Crystal; Symmetry; Functional; Remark; Result; expt.
Ta6O; C2/m, No. 12; r2SCAN; -; "formation energy relative to the convex hull 9 meV atom⁻¹; cohesive energy 7.85 eV/atom; total density of states (TDOS) at EF 0.52 per eV per atom; bare electronic specific heat coefficient γ 8.54 mJ/(mol K²); ρ 16.06 g/cm^3; spin-orbit-corrected formation energy per atom -0.626 eV/atom"; -
SnZnMg4; R-3m, No. 166; r2SCAN; -; "formation energy relative to the convex hull 95 meV atom⁻¹; cohesive energy 2.01 eV/atom; total density of states (TDOS) at EF 0.37 per eV per atom; bare electronic specific heat coefficient γ 5.28 mJ/(mol K²); ρ 3.24 g/cm^3; spin-orbit-corrected formation energy per atom -0.078 eV/atom"; -
aluminum nitride (AlN); R3m, No. 160; PET-OMAD-S (machine-learned potential); -; "lowest optical phonon frequency at Γ (imaginary shown as negative) 132.3 cm^-1; average linear CTE at 300 K 3.344 ×10⁻⁶ K⁻¹; α⊥c(300 K) 3.000 ×10⁻⁶ K⁻¹; linear thermal expansion coefficient parallel to the c axis at 300 K 4.031 ×10⁻⁶ K⁻¹; Grüneisen γ(300 K) 0.801; Cp (300 K) 30.82 J/(mol K)"; "AlN (P63mc): linear thermal expansion coefficient = 4.2 10⁻⁶/K (293 to 473 K), linear thermal expansion coefficient = 4.2 10⁻⁶/K (along c, 293 to 1073 K), heat capacity = 30.8 J/(mol K) (ceramic, 95% purity, zero open porosity); AlN (wurtzite, P63mc): linear thermal expansion coefficient = 5.3 10⁻⁶/K (in the basal plane, 293 to 1073 K, X-ray diffraction)"
SrCa2Mg2In2; R-3m; r2SCAN; -; "formation energy relative to the convex hull 30 meV atom⁻¹; cohesive energy 2.39 eV/atom; total density of states (TDOS) at EF 0.25 per eV per atom; bare electronic specific heat coefficient γ 4.06 mJ/(mol K²); ρ 3.38 g/cm^3"; -
Mn3Co7; P4/mmm; PBEsol+DMFT; not the ground state; electronic specific-heat coefficient γ 103.0 mJ/(mol K²); -
PuAl3; R-3m; r2SCAN; -; "cohesive energy 3.89 eV/atom; total density of states (TDOS) at EF 0.77 per eV per atom; bare electronic specific heat coefficient γ 7.24 mJ/(mol K²); ρ 7.01 g/cm^3; spin-orbit-corrected formation energy per atom -0.394 eV/atom"; "formation enthalpy = -180.7 kJ/mol (9-layer polytype, solution calorimetry); PuAl3 (hexagonal, P63/mmc): density = 6.894 g/cm³ (form stable below 1188 K, X-ray density)"
Ag4Pd5; I4/mmm, No. 139; r2SCAN; -; "formation energy relative to the convex hull 10 meV atom⁻¹; cohesive energy 3.61 eV/atom; total density of states (TDOS) at EF 0.46 per eV per atom; bare electronic specific heat coefficient γ 9.81 mJ/(mol K²); ρ 11.21 g/cm^3"; -
Cd2CaRb2O4; C2/m, No. 12; r2SCAN; -; "constant-volume heat capacity at 50 K 63.0 J/(mol K); constant-volume heat capacity at 100 K 119.7 J/(mol K); constant-volume heat capacity at 200 K 177.3 J/(mol K); constant-volume heat capacity at 298 K 199.8 J/(mol K); constant-volume heat capacity at 600 K 217.8 J/(mol K); constant-volume heat capacity at 1000 K 222.3 J/(mol K)"; -